Simulation summary

* perovskite FeO₃Sr, uud spin arrangement: HSE06 hybrid DFT net magnetic moment 0.27 μB/atom; vs expt.: FeO3Sr (Pm-3m): saturation moment per atom = 0.7 μB (in a saturating field, 4 K, pulsed-field magnetization along [111])
* N₁₂O₄SiTi₁₂ [I4̄3m, no. 217]: r2SCAN meta-GGA net magnetic moment 0.00 μB/atom
* Br₉KMn₃Rb₂ [R3̄m, no. 166]: r²SCAN+U+rVV10 net magnetic moment 0.00 μB/atom
* UReB4 [P-6]: r2SCAN meta-GGA (remark: the magnetic order is undecided) net magnetic moment 0.00 μB/atom
* NNi₄ [Pm3̄m, no. 221], -2.4% (001) biaxial strain, out-of-plane dimension fixed: HSE06 hybrid DFT (remark: doubtful: the cells may be in different spin or electronic states, so their differences needn't come from the stated change) net magnetic moment 0.46 μB/atom
* C28H20Fe2N4O20Sr [P-1]: r²SCAN+rVV10 net magnetic moment 0.00 μB/atom
* Cs₃F₈Re [P6₃mc, no. 186]: r2SCAN meta-GGA net magnetic moment 0.17 μB/atom
* HLiO₃Pr₂ [Immm, no. 71]: mBEEF net magnetic moment 0.57 μB/atom